Calculated properties

a-Nb0.5Y0.5O1.71N0.19/AlGaAs2 was studied in r²SCAN with hybrid band edges (remark: a learned potential made the glass; this method failed its lab check), where its conduction-band offset ΔE_c (Nb0.5Y0.5O1.71N0.19 relative to AlGaAs2) equals 0.143 eV and its valence-band offset ΔE_v (barrier for holes) equals 2.723 eV.
HfRu3N4 (Pm-3m) was studied in DFT (r2SCAN), where its crystal density equals 10.76 g/cm³, its average nearest-neighbor distance equals 2.181 angstrom, its a equals 4.363 angstrom and its mean bond length between the Ru site and its 6 nearest neighbours equals 2.181 angstrom.
Within DFT (PBEsol), a neutral Mg vacancy defect in MgCu2O4 (Imma) (28-site supercell, all Δμ = 0 relative to the elemental phases) (remark: doubtful) is found to have a defect formation enthalpy ΔH_f of 7.70 eV.
Within DFT (r2SCAN), LaAgO2 (P63/mmc) is found to have an energy above the ground-state hull of 23 meV atom⁻¹, an E_coh of 5.49 eV per atom and a crystal density of 5.95 g/cm³.
Within DFT (r2SCAN), MnFeCo2(112) (P4/mmm) is found to have a surface energy γ of 2.71 J/m².
Within hybrid DFT (HSE06), an O dopant on a N site adjacent to a S dopant on a N site in c-BN is found to have a complex binding energy (isolated defects minus complex) for O(N)^{•} + S(N)^{•} ⇌ (O(N)–S(N))^{••} of -0.77 eV and a complex binding energy (isolated defects minus complex) for O(N)′ + S(N)^{•} ⇌ (O(N)–S(N))^{×} of 1.40 eV.
Within r²SCAN+rVV10 shifted to the HSE06 gap, C12H32Cl2CuN4O8 (P-1) is found to have a n(0) of 1.58, an optical permittivity ε_opt of 2.50, an index of refraction at 589 nm of 1.60, a birefringence Δn at long wavelengths of 0.044, a Δn at 589 nm of 0.054 and an Abbe number V_d of 54.
CdIn2GeN4 (I-42m) was studied in r²SCAN with spin–orbit coupling (remark: The undoped crystal's own electrons and holes change the coefficient by 10 μV/K or more up to 10¹⁹ per cm³ at 600 K and up to 10²⁰ at 900 K, and the second set's often at heavier doping and lower temperature too. Those values, of which some even have their sign reversed, hang on the gap, and on giving electrons and holes the same relaxation time. r2SCAN usually makes a gap too narrow. HSE06 gives these bands a gap of 1.16 eV), where its Seebeck coefficient S (undoped, DOS scattering, 300 K) equals -697 uV/K, its Seebeck coefficient S (undoped, DOS scattering, 600 K) equals -285 uV/K and its Seebeck coefficient S (undoped, DOS scattering, 900 K) equals -162 uV/K.
AuHg3Br (R-3m) was studied in r²SCAN+rVV10, where its wavelength of the reflectance dip equals 610 nm and its reflectivity at the bottom of the spectral dip equals 36 %.
Within DFT (r2SCAN), RbAl(SO4)2 (P-3m1) is found to have a splitting of the top two valence bands of 0.00 eV.
Within DFT (r2SCAN), MnNiIr2 (I4/mmm) is found to have an interband ε_2 at 0.5 eV of 191, an interband ε_2 at 0.75 eV of 97, an interband ε_2 at 1 eV of 62, an interband ε_2 at 1.25 eV of 49, an interband ε_2 at 1.5 eV of 41 and an interband ε_2 at 2 eV of 29.
Within r²SCAN+rVV10 shifted to the HSE06 gap, Rb2NaAlCl6 (Fm-3m) is found to have a n(0) of 1.67, an optical permittivity ε_opt of 2.80, an index of refraction at 589 nm of 1.69, an Abbe number V_d of 52, a direct absorption onset at α = 1 μm⁻¹ of 6.22 eV and a computed offset of the absorption onset above the band gap of 0.51 eV.
Within DFT (r2SCAN), K2SnO2 (P212121) (remark: without LO-TO splitting) is found to have an ω_max(Γ) of 619 cm⁻¹.
Within r²SCAN with spin–orbit coupling, conduction electrons in Bi2Se2S (R-3m) (remark: The undoped crystal's own electrons and holes change the coefficient by 10 μV/K or more up to 10¹⁸ per cm³ at 300 K, up to 10¹⁹ at 600 K and up to 10¹⁹ at 900 K, and the second set's often at heavier doping and lower temperature too. Those values hang on the gap, and on giving electrons and holes the same relaxation time. r2SCAN usually makes a gap too narrow. HSE06 gives these bands a gap of 0.13 eV) is found to have a 300 K Seebeck coefficient when doped to 1e+18 carriers per cubic centimeter of -150 uV/K, a 300 K Seebeck coefficient when doped to 1e+19 carriers per cubic centimeter of -96 uV/K and a 300 K Seebeck coefficient when doped to 1e+20 carriers per cubic centimeter of -45 uV/K.
PbMn2Br6 (C2/m) was studied in r²SCAN+U+rVV10, where its energy above the ground-state hull equals 31 meV atom⁻¹, its crystal density equals 4.91 g/cm³ and its ΔH_f (incl. SOC) equals -1.126 eV per atom.
MgHgZn2Se4 (I-42m) was studied in r²SCAN+rVV10, where its G-modulus equals 20.6 GPa, its Young's modulus equals 55.3 GPa, its Poisson's coefficient ν equals 0.34, its crystal density equals 5.62 g/cm³, its bulk modulus B equals 59.0 GPa and its universal elastic anisotropy index equals 0.94.
Within DFT (r2SCAN), Sr3Pd2P4 (C2/m) is found to have a B_0 of 75 GPa.
TiTa2Mo6 (P-31m) was studied in SevenNet-0 (machine-learned potential), where its Hill shear modulus equals 39.52 GPa, its isotropic Young's modulus in the Voigt–Reuss–Hill (VRH) scheme equals 112.0 GPa, its elastic stiffness coefficient c11 equals 285.7 GPa, its elastic stiffness coefficient c12 equals 212.1 GPa, its elastic stiffness coefficient c13 equals 184.5 GPa and its elastic stiffness coefficient c33 equals 298.1 GPa.
NaAuF5 (P-1) was studied in r²SCAN with spin–orbit coupling, where its spin splitting of the valence band equals 0.00 meV, its spin-splitting coefficient α_VB equals 0.00 eV Å, its spin splitting Δ_CB equals 0.00 meV and its spin-splitting parameter α of the conduction band equals 0.00 eV Å.
SmAuIn (P-62m) was studied in DFT (r2SCAN), where its density of electronic states at ε_F equals 0.41 per eV per atom.
Within DFT-LDA, TiVCr2N4 (Pmmm) (P = 6 GPa) is found to have a density of states N(E) averaged over approximately E_F ± 0.2 eV of 0.605 states/eV per atom, a spin polarization near the Fermi level of 3.84 % and a largest atomic spin magnetic moment of 2.028 Bohr magnetons.
Within DFT (r2SCAN), La3FeZn (C2/m) is found to have a smallest iron–iron separation d_min of 2.39 angstrom, a minimum La–Fe interatomic distance of 2.98 angstrom and a minimum La–Zn interatomic distance of 3.17 angstrom.
Mn3O4 (I41/a) was studied in r²SCAN+U shifted to the HSE06 gap, where its ordinary refractive index at 589 nm equals 2.26 and its n_c(589 nm) equals 2.43. In the lab, Mn3O4 (I41/amd) shows a refractive index of 2.46 (at 671 nm, in the basal plane, immersion method). In the lab, Mn3O4 (hausmannite, I41/amd) shows a refractive index of 2.15 (at 671 nm, along c, natural, Batesville sample).
C12H6Li2O4 (P21/c) was studied in r²SCAN+rVV10, where its stiffness matrix element C11 equals 148 GPa, its stiffness matrix element C12 equals 43.1 GPa, its stiffness matrix element C13 equals 34.0 GPa, its stiffness matrix element C22 equals 60.9 GPa, its stiffness matrix element C23 equals 25.0 GPa and its stiffness matrix element C33 equals 26.4 GPa.
K2Cd(N3)4 (C2/m) was studied in a hybrid's calculation of manganese's light (HSE06 ΔSCF on r²SCAN+U's structure, scaled to measurement), where its emission energy E_em of Mn²⁺ equals 1.585 eV.
Within DFT (r2SCAN), HfPtNi4 (F-43m) (shear strain of +2.25% between the [001] and [110] directions) is found to have an average nearest-neighbor distance of 2.476 angstrom, a shortest Hf–X distance (X in the first shell) of 2.754 angstrom and a longest center-to-vertex distance in the Hf coordination polyhedron of 2.928 angstrom.
Cd on Zn's site in CdZnTe2 (R3m) (in the growth that favours it most) was studied in r²SCAN+rVV10 with HSE06 band edges, where its defect formation enthalpy with the Fermi energy at midgap equals -0.09 eV.
CuSbAs2 (I-42d) was studied in r²SCAN+rVV10, where its interband ε_2 at 3 eV equals 14 and its interband ε_2 at 5 eV equals 9.8.
Within r²SCAN+U shifted to the HSE06 gap, CaFeO2I (C2/m) is found to have a computed offset of the absorption onset above the band gap of 0.82 eV, a direct absorption onset at α = 10 μm⁻¹ of 3.60 eV, a direct contribution to the absorption coefficient at 589 nm of 0.00 per μm and an ideal PCE at 0.5 μm absorber thickness (direct transitions only) of 4.7 %.
MgHfZrIn (P4/nmm) was studied in DFT (r2SCAN), where its ⟨q_Bader⟩(Mg) equals 1.27 e, its ⟨q_Bader⟩(Hf) equals 0.47 e, its ⟨q_Bader⟩(Zr) equals 0.06 e and its ⟨q_Bader⟩(In) equals -1.80 e.
Within DFT (r2SCAN), Nb2NiIr5 (Amm2) is found to have a ratio of absorption cross-section to particle volume for a small sphere suspended in water at wavelengths of 400 to 700 nm of 6.3 μm²/μm³ and a ratio of absorption cross-section to particle volume for a small sphere suspended in water at wavelengths of 700 to 1350 nm of 3.4 μm²/μm³.
The (100) surface of K2S2O8 (P-1) (ending in K over O) was studied in DFT (r2SCAN), where its surface energy γ equals 0.21 J/m².